First-principles data

Compound	Symmetry	Case	Method	Remark	Result	experimental value
Fe2SiTi	Fm-3m	-	HSE06	-	calculated VBM–CBM gap 1.93 eV	Fe2SiTi (full Heusler L2_1, Fm-3m): band gap 0.4 eV (film, 300 K, optical absorption)
Li2Mg2PSr	Cmcm	-	r2SCAN	-	net magnetization 0.00 μB/atom	-
CsCl-type AgLi	Pm-3m	(110)-plane biaxial strain: +2%, cell clamped out of plane	PET-OMat-S (machine-learned potential)	without LO-TO splitting	highest Γ-point phonon frequency 298 cm^-1	-
211 MAX phase AlCNb2	-	-	r2SCAN	-	mean interband contribution to Im ε between 800 and 2500 nm 19.9; average C_abs/V of a small sphere in water (λ = 700–1350 nm) 5.8 μm² per μm³; average C_abs/V of a small sphere in water (λ = 400–700 nm) 11.1 μm² per μm³	-
AsF6Tl	R-3m	-	r2SCAN	-	heat of formation -2.33 eV/atom	-
C2HfNb	R-3m	-	MACE-MPA-0 (machine-learned potential)	-	heat of formation -0.82 eV/atom	-
Li4Bi2Te	Fmmm	-	optB86b-vdW	-	calculated density 5.39 g/cm^3; total density of states (TDOS) at E_F 0.182 per eV per atom	-
K2TeI6	P21/c	-	r2SCAN+rVV10	-	m_h* along the heaviest direction 2.83 m_0; splitting between the top two valence bands at the VBM 0.19 eV; closest approach in energy of the next band to the lowest conduction band in the vicinity of the CBM 0.00 eV; smallest separation ΔE_min to the next band for near-edge hole states 0.00 eV; energy of the lowest opposite-spin conduction state above the conduction band minimum 0.00 eV; splitting between the spin-up and spin-down valence band maxima 0.00 eV	-
C4KN3	R3m	-	r2SCAN+rVV10	-	volume 12.2 Å³ per atom	-
Tl3TaS4	I-43m	-	HSE06	-	calculated smallest direct gap 3.27 eV	band gap 2.6 eV
BeMnO3	R-3c	-	PBE	-	calculated density 4.42 g/cm^3; ΔE vs. competing phases 133 meV atom⁻¹; atomisation energy per atom 5.37 eV/atom	-
Al2CaNiPt2	Cmmm	-	r2SCAN	-	heat of formation -0.94 eV/atom	-
F4NiZn	Cmmm	start: HSE06	spin-polarised G0W0@HSE06	-	onset of empty d states above E_C in HSE06-based G0W0 1.46 eV	-
PbS2Zn	P-4m2	-	PET-OMat-S (machine-learned potential)	without LO-TO splitting	highest Γ-point phonon frequency 267 cm^-1	-
α-Ca	-	-	PBEsol	-	volume 40.6 Å³ per atom	volume 43.34 Å³/atom (diffraction)
antifluorite Rb2Se	-	1 GPa	GW (G0W0@PBEsol)	-	calculated minimum direct band gap 3.901 eV	-
BaCd2I6	P2/c	-	r2SCAN	-	ε_inf 4.04	-
Br5InSn2	I4/mcm	-	r2SCAN	-	net magnetization 0.00 μB/atom	-
Fe2O5Te	P21	-	r2SCAN+rVV10	-	calculated density 5.47 g/cm^3; ΔE vs. competing phases 119 meV atom⁻¹; atomisation energy per atom 4.71 eV/atom	-
CoMn3O8Rb	Cm	-	r2SCAN+rVV10	-	volume 10.3 Å³ per atom	-
HfPtSi	F-43m	(111)-plane biaxial strain: +1.5%, cell clamped out of plane	PBEsol	-	strain energy per atom 9.189 meV atom⁻¹; avg. in-plane stress (+ = tension) 5.659 GPa	-
Al3GdPd2	P6/mmm	-	PBE	-	shear modulus 61 GPa; tensile modulus 154 GPa	-
Se2Ta	P63/mmc	two-dimensional (2D) nanosheet, 5 ML	WC	doubtful: it includes the strain energy of another functional's geometry	cleavage energy E_cl 0.05 J m-2	-
Si3Sr2Zn5	P4mm	-	r2SCAN	-	highest Γ-point phonon frequency without LO–TO splitting 365 cm^-1; lowest optical phonon frequency 68 cm^-1; in-phase vibration frequency of Sr and its periodic replicas 121 cm^-1	-